TaCr2 [Fd-3m] by PBEsol+DMFT => linear specific heat coefficient γ 8.178 mJ/(mol K²)
CrRh4Ga3 [R-3m] by r2SCAN => E_hull 0.0 meV per atom, E_coh 4.85 eV/atom, DOS(E_F) 0.37 per eV per atom, Sommerfeld constant without mass enhancement 7.04 mJ/(mol K²), mass per unit volume 10.26 g cm⁻³
Ba2MgAg4Ga3 [P-4m2] by r2SCAN => E_hull 76 meV per atom, E_coh 2.86 eV/atom, DOS(E_F) 0.69 per eV per atom, Sommerfeld constant without mass enhancement 16.3 mJ/(mol K²), mass per unit volume 6.49 g cm⁻³
CaMoO3 [I4/mcm] by PBEsol+DMFT => linear specific heat coefficient γ 9.335 mJ/(mol K²)
Ta2NbVN4(11-20) [P-6m2], film 5.8 angstroms in thickness by PBEsol+DMFT => linear specific heat coefficient γ 19.744 mJ/(mol K²)
fluorite-type LaH2 [Fm-3m] by r2SCAN => E_hull 0.0 meV per atom, E_coh 3.60 eV/atom, DOS(E_F) 0.30 per eV per atom, Sommerfeld constant without mass enhancement 2.16 mJ/(mol K²), mass per unit volume 5.15 g cm⁻³; vs measured: Sommerfeld coefficient = 2.43 mJ/(mol K²) (down to 1.2 K, from the heat capacity), density = 5120 kg/m³
Ti3Ir2RhIn3 [P-62m] by PBEsol+DMFT => linear specific heat coefficient γ 9.504 mJ/(mol K²)
CaIrGeSi2 [I4mm] by r2SCAN => E_hull 68 meV per atom, E_coh 5.12 eV/atom, DOS(E_F) 0.35 per eV per atom, Sommerfeld constant without mass enhancement 4.15 mJ/(mol K²), mass per unit volume 6.68 g cm⁻³, formation energy E_f calculated with spin–orbit coupling (SOC) -0.625 eV/atom